First-principles data

## Cd2CoO4 [P21/c]
HSE results
theoretical band gap: 1.94 eV

## Ca2CoTe4O10Cl2 [P-1]
r2SCAN+U results
theoretical band gap: 3.43 eV

## KCo2Se3 [P21/m]
r2SCANh results
theoretical band gap: 1.31 eV

## ordered AgSn0.5Ge0.5Se2 [Pmn21]
HSE results
theoretical band gap: 1.52 eV

## Au4MnCu [P2/m]
PBEsol+DMFT results
theoretical band gap: 0.00 eV

## ordered Ba0.25Sr0.5Ca0.25Se [Cmmm], -1.5% isotropic strain within the (010) plane
GLLB-SC results
theoretical band gap: 3.95 eV

## Pb2Mn3O8 [C2/m]
r2SCAN+U+rVV10 results
theoretical band gap: 1.30 eV

## TaSn3Te8 [P-3m1]
HSE03 results
theoretical band gap: 0.00 eV

## Rb5AuP2 [P63/mmc]
HSE results
theoretical band gap: 0.87 eV

## SrZrPb2O7 [C2]
HSE results
theoretical band gap: 1.95 eV

## PdGaO2 [P63/mmc]
HSE results
theoretical band gap: 0.00 eV

## BaCu2GeS4 [P3121], +0.8% isotropic strain within the (0001) plane
HSE results
theoretical band gap: 2.37 eV
observed: unstrained BaCu2GeS4 (P3121): band gap = 2.47 eV (powder)